DFT (r2SCAN) gives AlB2-type scandium diboride (strained +0.75% in shear between [112̄0] and [11̄00]) an electronic DOS in a window of about ±0.2 eV centered on the Fermi energy of 0.281 states/eV per atom, a Fermi velocity averaged over the Fermi surface of 6.306 10⁵ m/s, a directionally averaged bare plasma frequency of 5.605 eV, a ρ × λ (directional average) of 10.45 10⁻¹⁶ Ω m², an energy difference ΔE with respect to the unstrained lattice of 0.415 meV/atom and a stress in shear of 1.760 GPa. DFT (PBE) predicts that vanadium tungsten boride (V₂WB₄) in #71 has an E_form of -0.62 eV atom⁻¹. DFT (PBEsol) gives PtSeTe in P3m1 an electronic DOS in a window of about ±0.4 eV centered on the Fermi energy of 0.325 states/eV per atom. hybrid DFT (HSE06) predicts that RbNaTe in P4/nmm has a calculated E_g^dir of 2.77 eV. optB86b-vdW gives YGeTe₃ in #148 an atomic volume of 33.1 Å³ per atom. DFT (r2SCAN) gives barium gallate (BaGa₂O₄) in #40 (temperature: 300) a relative weight of four-phonon processes in the scattering of heat-conducting phonons at 300 K (r2SCAN Boltzmann transport) of 26 % and a cutoff MFP giving half of the total lattice thermal conductivity at 300 K by the BTE with the r2SCAN meta-GGA of 2.5 nm. DFT (PBEsol) gives lanthanum hexaboride (LaB₆) in #221 a resistivity ρ at 300 K of 6.9 uOhm cm. When LaB6 (Pm-3m) is measured, the resistivity is 15 μΩ cm (CaB6 type). hybrid DFT (HSE06) gives half-Heusler LiMgBi a calculated E_g^dir of 0.72 eV, a theoretical density of 5.19 g/cm³ and an energy relative to competing phases of 168 meV/atom. Experiment gives LiMgBi (F-43m) a band gap of 0.4 eV (antifluorite type). r2SCAN+rVV10 predicts that KAg₂PS₄ in #121 has a hole effective mass in the heaviest direction of 0.64 m_e, an energy separation to the next band at the valence band maximum of 1.16 eV, a minimum vertical separation between the two lowest conduction bands near the CBM of 1.72 eV and a minimum splitting between the top two valence bands near the VBM of 1.01 eV. DFT (PBEsol) predicts that wurtzite aluminum nitride in #186 has a CBM effective mass of 0.29 m_e. isotropic Eliashberg theory in PBEsol gives barium copper germanide (BaCuGe) in #187 a T_c (isotropic Migdal–Eliashberg) of 1.7 K. DFT (r2SCAN) gives potassium azide (KN₃) in #123 a net magnetization of 0.00 μB per atom. DFT (r2SCAN) gives yttrium iridium silicide (YIr₃Si₂) in #74 a theoretical density of 12.51 g/cm³, a cohesive energy per atom of 6.85 eV atom⁻¹ and a DOS(E_F) of 0.23 per eV per atom. hybrid DFT (HSE06) predicts that NH4Br in P-43m has a calculated E_g^dir of 5.58 eV. DFT (r2SCAN) predicts that the Ru-Rh-Ag compound Ru₂RhAg in #156 has an elastic stiffness constant C13 of 113.2 GPa, an elastic stiffness constant C33 of 352.1 GPa, an elastic stiffness constant C44 of 57.70 GPa, a directionally averaged bare plasma frequency of 6.855 eV, an in-plane Drude plasma frequency of 7.595 eV and a bare c-axis plasma frequency ω_p,c of 5.059 eV. DFT (r2SCAN) predicts that Y2NiAl in Amm2 has a net magnetization of 0.00 μB per atom. PBEsol+D3(BJ) gives rock-salt MgS in Fm-3m an atomic volume of 17.1 Å³ per atom. In experiments on it, the volume is 17.61 Å³/atom (diffraction). hybrid DFT (HSE06) predicts that NaWNF₄ in #9 has a calculated E_g^dir of 4.18 eV. r2SCAN+rVV10 predicts that WSeBr4 in P-1 has a theoretical density of 5.38 g/cm³, an energy relative to competing phases of 14 meV/atom and a cohesive energy per atom of 3.35 eV atom⁻¹. DFT (PBE) predicts that SnPbSTe in #6 (m/n superlattice, m = 2, n = 2) has an E_form of -0.36 eV atom⁻¹. DFT (r2SCAN) predicts that PbSi₂O₅ in #5 has a clamped-ion permittivity ε_∞ computed with the r2SCAN functional of 3.17. PBEsol on HSE06 bands + spin-orbit coupling predicts that delafossite silver indium oxide (biaxial ε_∥ = -0.5%, (0001) plane) has a directionally averaged electron mobility at 300 K of 345.9 cm²/Vs, a mean μ_e in the strained plane at 300 K of 298.2 cm²/Vs, a mobility of electrons along the normal to the strained plane at T = 300 K of 441.4 cm²/Vs, a μ_h (300 K, directional average) of 18.84 cm²/Vs, a mean μ_p within the strained plane at T = 300 K of 20.09 cm²/Vs and a hole mobility perpendicular to the strained plane at 300 K of 16.36 cm²/Vs. As measured, AgInO2 (delafossite, R-3m) has an electron mobility of 1.4 cm²/(V s) (film, 3.3e+20 carriers per cm³, 298 K, Hall mobility, n-type, Sn doped). DFT (r2SCAN) gives PbSiC₂ in #156 (lattice fixed to that of SnSiC₂) (remark: without LO-TO splitting) a highest-frequency Γ mode without LO–TO splitting of 890 1/cm. DFT (PBEsol) predicts that the W-Mo compound WMo₂ in #139 (remark: without LO-TO splitting) has a highest-frequency Γ mode without LO–TO splitting of 259 1/cm.